Reported measurements

## Ba3BP3O12 (Ibca, 152 atoms per cell, diffraction)
Experimental results
volume of the unit cell: 2234 Å³, or 14.70 Å³ per atom

## GdSn3 (Pm-3m, 4 atoms per cell, diffraction)
Experimental results
volume of the unit cell: 101.8 Å³, or 25.46 Å³ per atom

## C5H6 (R-3, hexagonal axes, Z = 12, 90 K, diffraction)
Experimental results
volume of the unit cell: 1234 Å³, or 9.35 Å³ per atom

## LaPdSn (Pnma, 12 atoms per cell, single crystal, single-crystal X-ray diffraction)
Experimental results
volume of the unit cell: 289.1 Å³, or 24.09 Å³ per atom